Simulation summary

Crystal	Symmetry	Case	measured	Method	Remark	Result
orthorhombic Nb3MoSi2Ge2	Pmm2	-	-	PBEsol	-	lowest optical-branch frequency at the BZ center (negative for an imaginary mode) 65.97 cm⁻¹
monoclinic Sr3Ni4Ir2 intermetallic	C2/m	-	-	r2SCAN	-	closest Ni–Ir contact distance 2.44 Å; smallest nickel–nickel separation d_min 2.44 Å; closest Sr–Ni contact distance 2.85 Å
hexagonal ZnBi intermetallic	P63/mmc	-	-	r2SCAN+rVV10	-	volume-specific absorption cross-section σ_abs/V of a small sphere in H₂O (400–700 nm) 9.5 μm²/μm³; volume-specific absorption cross-section σ_abs/V of a small sphere in H₂O (700–1350 nm) 3.4 μm²/μm³
orthorhombic perovskite SrSnO3	Pnma	Sn self-interstitial, growth conditions most conducive to defect formation	-	r2SCAN with HSE06 band edges	further charges may be stable	formation energy in the +4 charge state with the Fermi level at the valence band maximum -3.50 eV; formation energy in the +1 charge state with the Fermi level at the valence band maximum 4.35 eV; formation energy in the 0 charge state with the Fermi level at the valence band maximum 7.87 eV
trigonal barium thallium arsenide BaTlAs(11-20) surface	P3m1	film thickness 11.5 Å	-	r2SCAN+D4	-	specific surface energy 0.53 J/m²
orthorhombic barium lead titanium oxide BaPbTi2O6	Pmm2	-	-	N12	-	E_form -2.67 eV atom⁻¹
Cu2CdSiSe2S2	C2	-	-	r2SCAN shifted to the HSE06 gap	-	refractive index at 15° from [001] at a wavelength of 589 nm 2.84; real part of the refractive index for E ∥ b at 589 nm 2.86; RI at 589 nm (vibration direction 42° from a) 2.95
Hf2ZrRu3	P-3m1	-	-	r2SCAN	-	closest Hf–Ru contact distance 2.78 Å; closest Zr–Ru contact distance 2.80 Å
CsCe2Te6	Amm2	-	-	r2SCAN+rVV10	-	theoretical bandgap energy 0.00 eV
ScMgRuPt	F-43m	-	-	r2SCAN	-	E_form -0.73 eV atom⁻¹
tetragonal magnesium gallium vanadium oxide MgGaVO4	P41	-	-	r2SCAN+U	-	largest magnetic moment from the spin density integrated over an atomic sphere 1.53 Bohr magnetons; E(best non-AM order) − E(best AM order) -9.3 meV per magnetic atom
B2 UAs(110) surface	-	film thickness 7.3 Å	-	PBEsol	-	mean density of states in a window of roughly ±0.2 eV centred on EF 2.551 states/eV per atom; spin polarization near the Fermi level 81.75 %
rhombohedral CdGaSbSe	R3m	-	-	r2SCAN+rVV10 and r2SCAN	-	wavenumber ν̃ of the most intense IR line 226 cm⁻¹; intensity of the strongest IR band 193 km/mol; IR intensity summed over all modes 635 km/mol; wavenumber of the highest-lying longitudinal polar phonon 247 cm⁻¹
orthorhombic PdTeO4	Pbcn	-	-	r2SCAN shifted to the HSE06 gap	-	static index of refraction (electronic only) 2.87; electronic part of the relative permittivity (εel) 8.24; 589 nm refractive index 2.53; long-wavelength Δn 0.222; birefringence at 589 nm 0.694; direct absorption onset at α = 1 μm⁻¹ 1.24 eV
tetragonal MnFe4Co2Pd intermetallic	P4/mmm	-	-	MACE-MPA-0 (machine-learned potential)	-	G_VRH 64.77 GPa; polycrystalline Young's modulus (Hill) 171.9 GPa; maximum phonon frequency at Γ (simulation cell) 293.3 cm⁻¹; energy relative to the I4/mmm ordering -10.45 meV per atom; Hill-averaged Poisson ratio 0.328
tetragonal Nb4Mn5Al intermetallic	P4/mmm	-	-	r2SCAN	-	imaginary dielectric function ε2 (interband only) at 3 eV 24; imaginary dielectric function ε2 (interband only) at 5 eV 14
tetragonal iron cobalt platinum nitride FeCo2PtN	P4/mmm	under 3 GPa	-	r2SCAN	-	mean density of states in a window of roughly ±0.2 eV centred on EF 0.527 states/eV per atom; spin polarization near the Fermi level -68.09 %; highest spin magnetic moment among all atomic sites 2.925 Bohr magnetons
hexagonal mercury titanium iodide HgTiI3	P-6c2	-	-	r2SCAN+U+rVV10	-	spacing between the uppermost valence band and the next one of like spin 0.85 eV
trigonal strontium gallium zirconium oxide Sr3Ga2ZrO8	P-3m1	-	-	r2SCAN	-	E_form -2.87 eV atom⁻¹
orthorhombic Li2SnTeO6(100) surface	Pnn2	O-terminated, with 2 O beneath, from the bulk band edges	-	r2SCAN	-	surface ionization energy 8.24 eV
monoclinic magnesium lead sulfide Mg2Pb5S7	C2/m	P-on-S substitution (site 1 of 4), sublattice concentration 1/21	-	r2SCAN	-	theoretical largest spacing between adjacent energy levels near the Fermi level 0.422 eV; theoretical gap between the highest occupied and lowest unoccupied levels 0.000 eV
triclinic C6H10NNaO9S	P-1	-	-	r2SCAN+rVV10	-	mean Bader charge on sodium atoms 0.90 e; mean Bader charge on carbon atoms 0.14 e; mean Bader charge on oxygen atoms -1.14 e; mean Bader charge on nitrogen atoms 0.31 e; mean Bader charge on hydrogen atoms 0.48 e; mean Bader charge on sulfur atoms 3.41 e
orthorhombic Cu2CdSiTe2S2	Fmm2	F-on-Te substitution, growth conditions most conducive to defect formation	-	r2SCAN with HSE06 band edges	-	defect formation energy E^f for a mid-gap Fermi level 1.26 eV
orthorhombic cesium gallium telluride CsGaTe2	Ama2	-	CsGaTe2 (C2/c): volume 38.40 Å³/atom (diffraction)	PET-OMAD-S (machine-learned potential)	-	volume 43.7 Å³/atom
Mg2NbRh4In	P4/mmm	-	-	r2SCAN	-	real permittivity ε′ at 633 nm 6.2; imaginary relative permittivity (2nk) at 633 nm 26
tetragonal Y12InSn3 intermetallic	P4/mmm	-	-	SevenNet-0 (machine-learned potential)	-	lowest optical-branch frequency at the BZ center (negative for an imaginary mode) 26.71 cm⁻¹
monoclinic copper cobalt oxide CuCo11O16	P2/m	-	-	r2SCAN+U	-	elastic shear modulus 85.6 GPa; Young's modulus 227 GPa; Poisson's ratio σ 0.32; D_calc 6.04 g/cc; bulk modulus −V(∂P/∂V) 216 GPa; Ranganathan–Ostoja-Starzewski anisotropy index 0.47
marcasite-type RuSb2	Pnnm	-	volume 21.05 Å³/atom (diffraction)	vdW-DF2	-	volume 24.3 Å³/atom
orthorhombic Zn2SnGeAs4	Ama2	-	-	r2SCAN	-	a-axis length 8.173 Å; lattice constant b 8.150 Å; c 11.55 Å; D_calc 5.367 g/cc; mean distance to the closest neighbouring atom 2.453 Å
Y2CuAl	Fm-3m	-	-	WC	-	lowest optical-branch frequency at the BZ center (negative for an imaginary mode) 63.40 cm⁻¹
tetragonal CaY2Pt3 intermetallic	P4/mmm	-	-	PBEsol	-	bulk resistivity × MFP, basal plane 10.43 10⁻¹⁶ Ω m²; ρλ along the c-axis 11.42 10⁻¹⁶ Ω m²; Hill-averaged Poisson ratio 0.332; aggregate compressional wave velocity VP 3.674 km s⁻¹; vt (polycrystal) 1.842 km s⁻¹; elastic Debye temperature θD 224.3 K
hexagonal thallium scandium sulfide TlScS2	P63/mmc	-	-	r2SCAN+rVV10	-	magnetic moment 0.00 μB/atom